CuH12C6N2O5 (P212121, Z = 4, 296 K, diffraction) was studied experimentally, and its unit cell volume equals 906.2 Å³.
As measured, GaH9C3POCl3 (Cc, 72 atoms per cell, diffraction) is found to have a unit cell volume of 995.2 Å³.
As measured, MgB2 (P6/mmm, Z = 1) is found to have a unit cell volume of 28.92 Å³.
C10H5IO3 (P-1, Z = 2, 100 K, diffraction) was studied experimentally, and its unit cell volume equals 444.3 Å³.
Co2FeGe (Fm-3m, 16 atoms per cell, powder X-ray diffraction) was studied experimentally, and its unit cell volume equals 189.4 Å³.
K9BiP4S16 (P21212, 60 atoms per cell, 273 K, diffraction) was studied experimentally, and its unit cell volume equals 1587 Å³.
As measured, AuGa2 (fluorite type (C1), Fm-3m, Z = 4) is found to have a unit cell volume of 223.6 Å³.
As measured, TlFeSe2 (C2/m, 16 atoms per cell, diffraction) is found to have a unit cell volume of 412 Å³.
As measured, YbIr (Pm-3m, Z = 1, diffraction) is found to have a unit cell volume of 37.46 Å³.
CdH6C2O7 (P-1, 32 atoms per cell, 100 K, diffraction) was studied experimentally, and its unit cell volume equals 309.3 Å³.
CaNb2P6O21 (C2/m, Z = 4, diffraction) was studied experimentally, and its unit cell volume equals 1729 Å³.
As measured, BaAu (Pnma, 8 atoms per cell, diffraction) is found to have a unit cell volume of 262.6 Å³.
As measured, GeTe (rocksalt, Fm-3m, 8 atoms per cell) is found to have a unit cell volume of 217.1 Å³.
As measured, KRb2MnF6 (I4/mmm, 20 atoms per cell, subcell; extra reflections indicate a superstructure, X-ray powder diffraction) is found to have a unit cell volume of 341 Å³.
BaCa2MgSi2O8 (P-3, Z = 1, diffraction) was studied experimentally, and its unit cell volume equals 173.3 Å³.
As measured, TbSb (NaCl type, Fm-3m, Z = 4) is found to have a unit cell volume of 236.1 Å³.